- verbeekite (PdSe2), (100) surface: r²SCAN work function 5.67 eV; vs observed: PdSe2 (puckered pentagonal layered, Pbca): work function 4.88 eV (film, 20 layers, Kelvin probe force microscopy)
- InSnBi(100) surface [I4mm, tetragonal], 9.0 Å film: HSEsol work function 4.10 eV
- Sc2Co12P7 [P-6], (11-20) surface, ending in Sc (out of Sc2P) over CoP: r²SCAN work function 3.74 eV
- BaMgInAl2 [Imm2], (001) surface, ending in half a plane of Ba over In: r²SCAN work function 2.62 eV
- MgYAu4Zn2(11-20) surface [R-3m, rhombohedral], 9.0 Å film: HSE work function 4.26 eV
- ErMn2Si2(105) surface [I4/mmm, tetragonal]: r²SCAN work function 3.70 eV
- Ca5Ni15B4(10-11) surface [P6_3/mmc, hexagonal], terminated by 3 Ni, with Ca beneath: r²SCAN work function 3.68 eV
- IrRhCo2(100) surface [I-4m2, tetragonal], 7.2 Å film: HSEsol work function 4.60 eV
- Th2CH2 [P-3m1], (0001) surface: GGA-PBEsol work function 3.31 eV
- Ti4InN(150) surface [Cmcm, orthorhombic]: r²SCAN work function 4.35 eV
- La4Pd3Si [Pmm2], (001) surface, ending in La over Pd: r²SCAN work function 2.55 eV
- FeCoAs(11-21) surface [P-62m, hexagonal], terminated by 2 As, with 2 Fe beneath: r²SCAN work function 4.86 eV
- RhH(111) surface [Fm-3m, cubic], H-terminated, with Rh beneath: r²SCAN work function 5.43 eV
- NaBa2IrO6(111) surface [Fm-3m, cubic]: r²SCAN work function 3.33 eV
- CaMgPd2(110) surface [Fm-3m, cubic]: r²SCAN work function 3.18 eV
- MgPd2(110) surface [I4/mmm, tetragonal]: r²SCAN work function 4.33 eV